First-principles data

Formula & Space group & System & Functional & Result & expt. \\
\hline
orthorhombic TiMoAs2 & Pmc21, no. 26 & - & r²SCAN & ρ 7.30 g/cm³; decomposition energy (negative if stable) 25 meV/atom; cohesive energy (E_coh) 4.67 eV per atom; total density of states (TDOS) at EF 0.36 per eV per atom & - \\
B2 CsCl & - & - & GGA-PBE & calculated VBM–CBM gap 5.03 eV & band gap = 8.1 eV \\
rock salt RbI & - & - & GGA-PBE & Poisson's ratio (Voigt–Reuss–Hill average) 0.280; polycrystalline P-wave velocity 2.173 km s⁻¹; transverse wave speed cT in a polycrystalline solid 1.201 km s⁻¹; Debye temperature from elastic constants 106.3 K & Poisson's ratio = 0.31 (polycrystal, 298 K), longitudinal speed of sound = 2.245 km/s (298 K), transverse speed of sound = 1.198 km/s (298 K), Debye temperature = 115 K (calorimetric, fit at T near theta/2) \\
NiSi & - & slab model of the (100) surface, thickness ≈ 8 Å, Al substituted for the outermost Si & GGA-PBEsol & electronic density of states near the Fermi level (within about 0.2 eV) 0.546 states/eV per atom & - \\